{"formula": "V2WIr5", "sg": "Pbam", "xc": "r2SCAN", "V 3d contribution to N(E_F) in states per eV per V atom": 0.61, "W 5d contribution to N(E_F) in states per eV per W atom": 0.86, "Ir 5d contribution to N(E_F) in states per eV per Ir atom": 0.44}
{"formula": "CaMgAg", "sg": "Pnma", "case": "(100) surface, ending in Ag over Mg", "xc": "r2SCAN", "direction-averaged surface stress (tensile positive) [N/m]": 0.1}
{"formula": "ordered CdSn0.5Si0.5P2", "sg": "I-4, no. 82", "case": "silicon-site arsenic", "xc": "r2SCAN with HSE06 band edges", "photoluminescence linewidth at 300 K for recombination of a valence-band hole with the defect in charge state 0 [eV]": 0.27}
{"formula": "CsBaHgBi", "sg": "F-43m, no. 216", "case": "in the RbBaHgBi lattice", "xc": "HSE06", "computed direct gap E_g,dir [eV]": 1.361, "hole conductivity effective mass (directional harmonic mean) [m0]": 0.326}
{"formula": "Tl2ReI2Br4", "sg": "C2/m, no. 12", "xc": "r2SCAN+rVV10", "electron effective mass m* [m0]": 1.50}
{"formula": "AlB2-type TiB2", "case": "Bi at infinite dilution", "xc": "r2SCAN", "remark": "it replaces Ti", "enthalpy of dissolution per solute atom at saturation [eV]": 7.62, "volume change ΔV [Å³ per solute atom]": 14.0}
{"formula": "perovskite SrHfS3", "sg": "Pnma", "case": "holes", "xc": "r2SCAN + spin-orbit coupling", "(PF/τ)_max (300 K, abs(S) ≥ 100 μV/K) [×10¹⁰ W/(m K² s)]": 4.7}
{"formula": "ordered Ba0.5Ca0.5TiO3", "sg": "Amm2, no. 38", "xc": "r2SCAN", "second-order elastic constant C11 [GPa]": 275, "second-order elastic constant C12 [GPa]": 103, "second-order elastic constant C13 [GPa]": 97.9, "second-order elastic constant C22 [GPa]": 253, "second-order elastic constant C23 [GPa]": 79.9, "second-order elastic constant C33 [GPa]": 76.1}
{"formula": "Ge2As2Te5", "sg": "P-3m1, no. 164", "case": "tellurium vacancy, Wyckoff 2d, x = 1/3, y = 2/3, z = 0.41", "xc": "DD-RSH-CAM", "remark": "further charges may be stable", "double donor level (2+/+) above E_v [eV]": 0.11, "double donor level (2+/+) below E_c [eV]": 0.22}
{"formula": "Sr2CrO3H", "sg": "Immm", "xc": "HSE06", "remark": "not the ground state; doubtful", "computed energy gap [eV]": 1.9}
{"formula": "L12 Ni3Al", "xc": "r2SCAN+rVV10", "atomic volume [Å³ per atom]": 11}
{"formula": "ordered In0.5Ga0.25Al0.25P0.75Sb0.25", "sg": "Cm, no. 8", "case": "+2% biaxial strain parallel to (001)", "xc": "HSE06", "atomic volume [Å³ per atom]": 25}
{"formula": "RbZnP(11-20) slab", "sg": "P6_3/mmc, no. 194", "case": "8.1 Å thick film", "xc": "LDA", "remark": "doubtful: it includes the strain energy of another functional's geometry", "γ_surf [J/m²]": 0.6}
{"formula": "Cs2Rb3SrBr6", "sg": "C2/m", "xc": "r2SCAN+rVV10", "average Bader volume of Cs [Å3]": 43.3, "average Bader volume of Rb [Å3]": 34.5, "average Bader volume of Sr [Å3]": 20.6, "average Bader volume of Br [Å3]": 50.9}
{"formula": "C14H10Cl3NO4", "sg": "C2, no. 5", "xc": "r2SCAN+rVV10", "E above hull [meV/atom]": 233, "cohesive energy [eV per atom]": 5.06, "ρ [g/cm3]": 1.68}
{"formula": "LaAgGa3", "sg": "I4mm", "xc": "r2SCAN", "ΔE_f [eV per atom]": -0.5}
{"formula": "C15H15Hf", "sg": "P6_3/m, no. 176", "xc": "r2SCAN+rVV10 shifted to the HSE06 gap", "computed absorption onset energy minus bandgap [eV]": 1.19, "direct absorption edge (α = 10 μm⁻¹) [eV]": 4.44, "α_dir(589 nm) [per μm]": 0.00, "ideal solar cell efficiency for a 0.5 μm thick absorber with direct absorption only [%]": 1.2}
{"formula": "LiBaAlP2", "sg": "C2/m, no. 12", "xc": "r2SCAN shifted to the HSE06 gap", "n (λ = 589 nm, E at 11° to a)": 3.06, "refractive index n along [010] at λ = 589 nm": 3.13, "589 nm refractive index for polarization 43° off the c-axis": 3.29}
{"formula": "LiIn2NpCl6", "sg": "C2/m, no. 12", "xc": "r2SCAN+U", "atomic volume [Å³ per atom]": 28}
{"formula": "NbWRuCo5", "sg": "Pmm2, no. 25", "xc": "SG4", "computed energy gap [eV]": 0.0}
{"formula": "Sc6ZnAl3", "sg": "P21/m", "xc": "r2SCAN", "second-order elastic constant C11 [GPa]": 141, "second-order elastic constant C12 [GPa]": 42.5, "second-order elastic constant C13 [GPa]": 40.6, "second-order elastic constant C22 [GPa]": 144, "second-order elastic constant C23 [GPa]": 40.2, "second-order elastic constant C33 [GPa]": 140}
{"formula": "Sr2PdCu4Ga3", "sg": "P-4m2", "xc": "r2SCAN", "atomic volume [Å³ per atom]": 19}
{"formula": "Nb8Ru", "sg": "I4/mmm, no. 139", "case": "99Ru Mössbauer resonance", "xc": "r2SCAN", "δ_IS (Ru, rel. to Ru metal) [mm/s]": 0.03, "quadrupolar coupling constant at the Ru nucleus [mm/s]": 0.54, "electric field gradient V_zz at Ru [×10²¹ V/m²]": 6.96, "η of the EFG at Ru": 0.00}
{"formula": "Ag2HgGeS4", "sg": "I-42m, no. 121", "case": "mercury antisite on the germanium site, defect formation energy minimized over growth conditions", "xc": "r2SCAN with HSE06 band edges", "formation energy in the +2 charge state with the Fermi level at the valence band maximum [eV]": 1.65, "formation energy in the +1 charge state with the Fermi level at the valence band maximum [eV]": 1.04, "formation energy in the -1 charge state with the Fermi level at the valence band maximum [eV]": 2.60, "formation energy in the -2 charge state with the Fermi level at the valence band maximum [eV]": 3.11}
{"formula": "pyrope (Mg3Al2Si3O12)", "xc": "r2SCAN", "ΔE_f [eV per atom]": -3.1, "experimental value": "formation enthalpy = -6286.5 kJ/mol (pyrope, 298 K, assessed for consistency with phase equilibria)"}
{"formula": "CuAsO2", "sg": "P-1, no. 2", "xc": "HSE06", "computed smallest direct gap [eV]": 2.45, "bandgap calculated with spin–orbit coupling (SOC) [eV]": 2.37}
{"formula": "YCuAl11", "sg": "C2/m", "xc": "r2SCAN", "CIELAB lightness L*": 92, "a*": 0.00, "color parameter b*": 0.00, "C*_ab": 0.00}
{"formula": "LaTaO4", "sg": "P2/c, no. 13", "xc": "HSE06", "computed smallest direct gap [eV]": 5.82}
{"formula": "Ta2RhC", "sg": "R-3m, no. 166", "xc": "PBEsol", "average DOS within approximately ±0.4 eV of the Fermi level [states/eV per atom]": 0.544}
{"formula": "stannite Cu2HgGeS4", "sg": "I-42m", "case": "-1% uniaxial strain along [100]", "xc": "PET-MAD-S 1.6 (machine-learned potential)", "atomic volume [Å³ per atom]": 20, "experimental value": "unstrained Cu2HgGeS4 (I-42m): volume = 19.84 Å³/atom (diffraction)"}
{"formula": "MgCdO2", "sg": "R-3m", "xc": "r2SCAN", "per-axis rms displacement of Mg atoms from equilibrium at 0 K [Å]": 0.050, "per-axis rms displacement of Cd atoms from equilibrium at 0 K [Å]": 0.035, "per-axis rms displacement of O atoms from equilibrium at 0 K [Å]": 0.055}
{"formula": "TiVSi", "sg": "P4/nmm, no. 129", "xc": "PBEsol", "atomic volume [Å³ per atom]": 14}